formula & space group & case & functional & remark & result & expt. \\
\hline
tetragonal Cs2MgPbTe4 & I-42m, tetragonal & - & TPSS & - & formation enthalpy -0.73 eV/atom & - \\
cubic Sm3Ru4Ge13 & Pm-3n, cubic & compare: mixture & DFT-PBEsol & 4f levels left out & DFT energy gap at the PBEsol level 0.00 eV & - \\
CaCo2SiGa & I4mm & on the lattice of CaCo2SiSb & DFT-r2SCAN & without LO-TO splitting & highest phonon wavenumber at q = 0 (without LO–TO splitting) 395 1/cm & - \\
tetragonal Mg2SnSiP4 & I-4, tetragonal & vacancy on the P sublattice (V_{P}) & DD-RSH-CAM & - & transition level ε(+2/+3) measured from the VBM 0.26 eV; transition level ε(+2/+3) measured down from the CBM 2.24 eV; transition level ε(+1/+2) measured from the VBM 0.27 eV; transition level ε(+1/+2) measured down from the CBM 2.23 eV; transition level ε(0/+1) measured from the VBM 1.33 eV; transition level ε(0/+1) measured down from the CBM 1.16 eV & - \\
SrY3Cu4O8 & R-3m & - & DFT-r2SCAN & - & formation enthalpy -2.38 eV/atom & - \\
trigonal Cu2ScGaO4 & P-3m1, trigonal & - & r2SCAN + spin-orbit coupling & The undoped crystal's own electrons and holes change the coefficient by 10 μV/K or more up to 10¹⁸ per cm³ at 900 K, and the second set's often at heavier doping and lower temperature too. Those values hang on the gap, and on giving electrons and holes the same relaxation time. r2SCAN usually makes a gap too narrow. HSE06 gives these bands a gap of 2.50 eV & Seebeck coefficient at zero doping and 900 K with 1/τ(E) ∝ DOS(E) -723 uV/K & - \\
α-Zr (10-11) & P63/mmc, hexagonal & - & the study of adsorption in HSE06+D4 (starting from r2SCAN's structures) & - & CO adsorption energy (HSE06+D4) -4.31 eV & - \\
tetragonal AlP & P42/mnm, tetragonal & Se substituting for P (Se_{P}), site fraction 1/32 & WC & - & theoretical maximum bandgap in the neighbourhood of the Fermi energy 1.601 eV; theoretical energy gap between occupied and unoccupied states 0.000 eV & undoped AlP (F-43m): band gap 2.42 eV (298 K) \\
BaPd2Zn3 & Cmcm & - & DFT-r2SCAN & - & CIELAB lightness L* 83; a* (CIELAB colour) -1; CIELAB b* 5; CIELAB chroma 5 & - \\
In2S3 & I41md & holes & r2SCAN + spin-orbit coupling & - & Seebeck coefficient at 300 K and a carrier concentration of 1e+18 cm⁻³ 625 uV/K; Seebeck coefficient at 300 K and a carrier concentration of 1e+19 cm⁻³ 428 uV/K; Seebeck coefficient at 300 K and a carrier concentration of 1e+20 cm⁻³ 241 uV/K; Seebeck coefficient at 300 K and a carrier concentration of 1e+21 cm⁻³ 87 uV/K & - \\
PbFCl-type CaHBr (001) on a monoclinic Cu2GeSe3 (010) substrate & - & - & r2SCAN+rVV10 & - & ideal work of separation 0.22 J/m^2; shortest interfacial contact distance 3.63 Å; interface dipole -0.03 eV & - \\
triclinic ZnMo2O4 & P-1, triclinic & - & r2SCAN+U & - & electron band mass 6.10 mₑ & - \\
tetragonal Li2CdSiSe4 & I-42m, tetragonal & - & SevenNet-0 (machine-learned potential) & - & incompressibility 30 GPa & - \\
rhombohedral YMg2Au2Zn2 & R-3m, rhombohedral & - & DFT-r2SCAN & - & reflectance at 450 nm 46 %; reflectance at 550 nm 49 %; reflectance at 633 nm 74 %; reflectance at 650 nm 75 % & - \\
a-Te41Ge32Sb27 & - & - & r2SCAN with HSE06's shift & a learned potential made the glass; this method failed a lab check: Tauc gap, between like materials & theoretical Tauc gap 0.408 eV & - \\
β-Si3N4 & - & Cr substituting for Si (Cr_{Si}), site fraction 1/12 & DD-r2SCANH & - & theoretical energy gap between occupied and unoccupied states 3.527 eV; net magnetic moment of the simulation cell (spin only) 2 μ_B; maximum atom-resolved spin moment 1.975 μ_B & - \\
monoclinic LaAg2F6 & C2/m, monoclinic & - & DFT-r2SCAN & elastically unstable & density 4.98 g/cm3 & - \\
monoclinic La2MgHfO6 & P21/c, monoclinic & temperature: 600 K & DFT-r2SCAN & - & lattice contribution to the thermal conductivity 2.2 W/mK; κ_lat without phonon-isotope scattering 2.2 W/mK; lattice thermal conductivity at a grain size of 100 nm 1.8 W/mK; phonon thermal diffusivity 0.74 mm²/s; C_V/V 2.97 MJ/(m³ K); mode-heat-capacity-weighted average anharmonic linewidth as a percentage of frequency 6.1 & - \\
rhombohedral Rh3Pt2 & R-3m, rhombohedral & - & DFT-r2SCAN & - & formation enthalpy -0.01 eV/atom & - \\
triclinic ordered Si0.5Ge0.5O2 & P1, triclinic & (100) plane strained biaxially by +1% & HSE06+BSE & - & ground-state direct-exciton binding energy 1.219 eV; spectral position of the lowest-energy bright exciton 5.357 eV; BSE refractive index at 589 nm 1.699 & - \\
monoclinic YScBr6 & C2, monoclinic & - & r2SCAN+rVV10 & - & in-plane conduction-band effective mass 2.3 mₑ; m_e* (DOS) 2.8 mₑ; N_C (300 K) 1.2e+20 per cm³; energy separation between the two lowest conduction bands 0.05 eV; hole eff. mass 1.7 mₑ; hole eff. mass (in-plane) 4.0 mₑ & - \\
Zr2CO & R-3m & +0.5% uniaxial strain along [0001] & DFT-HSE06 & - & electronic DOS in a window of about ±0.2 eV centered on the Fermi energy 0.232 states/eV per atom; avg. Fermi velocity v_F 7.401 10⁵ m/s; strain energy 0.259 meV per atom; uniaxial stress (tension positive) 1.397 GPa & - \\
hexagonal LaNiSi & P63/mmc, hexagonal & - & DFT-r2SCAN & - & magnitude of the Ni quadrupole coupling constant 11.1 MHz; highest-frequency Ni NQR line 5.55 MHz; V_zz at the Si nucleus 0.56 ×10²¹ V/m²; η_Q(Si) 0.00 & - \\
tetragonal Ti8Mo2NiPt & I4/mmm, tetragonal & (100) plane strained biaxially by -0.75% & DFT-r2SCAN & without LO-TO splitting & highest phonon wavenumber at q = 0 (without LO–TO splitting) 295 1/cm & - \\
cubic PbNiO3 & Pm-3m, cubic & - & HSE12s & - & electronic DOS in a window of about ±0.2 eV centered on the Fermi energy 0.455 states/eV per atom & - \\
hexagonal ordered W0.75Mo0.25Se2 & P-6m2, hexagonal & temperature: 600 K & r2SCAN+rVV10 & - & lattice contribution to the thermal conductivity 18 W/mK; κ_lat without phonon-isotope scattering 18 W/mK; lattice thermal conductivity at a grain size of 100 nm 10 W/mK; phonon thermal diffusivity 9.0 mm²/s; C_V/V 1.96 MJ/(m³ K); mode-heat-capacity-weighted average anharmonic linewidth as a percentage of frequency 0.52 & - \\
RuIr & Pmmn & - & DFT-r2SCAN & - & unscreened free-electron (Drude) plasma energy 8.33 eV; smallest principal value of unscreened ħω_p 7.94 eV; solar-weighted absorptance of an optically thick sample 28 %; visible light transmission (VLT) through a 10 nm film 7 %; width of the energy range where the principal components of Re ε differ in sign 0.00 eV; mean imaginary dielectric constant ε₂ due to interband transitions at wavelengths of 800 to 2500 nm 47 & - \\
HgUI4 & C2/c & - & r2SCAN+rVV10 & - & magnitude of the U spin magnetic moment with spin-orbit coupling 1.95 μ_B & - \\
rhombohedral Ba3Ru2OsO9 & R-3m, rhombohedral & - & DFT-r2SCAN & - & average Bader volume of Ba 22.3 Å³; average Bader volume of Ru 10.7 Å³; average Bader volume of Os 10.4 Å³; average Bader volume of O 12.3 Å³ & - \\
SnF3 & P42/mcm & - & DFT-r2SCAN & - & formation enthalpy -2.58 eV/atom & - \\
LaTaFeSn2 & Cmmm & 2 + 2 superlattice & DFT-PBEsol & - & volume per atom 22.4 Å³/atom & - \\
BaMn2Bi2 & P-3m1 & - & DFT-r2SCAN & - & maximum local moment m_max 4.37 μ_B; μ_0M 0.00 T; ferromagnetic stabilization energy relative to the lowest competing magnetic order -172 meV per magnetic atom & BaMn2Bi2 (I4/mmm): ordered moment 3.83 μB (for Mn, at 4 K, by neutron diffraction, on a single crystal) \\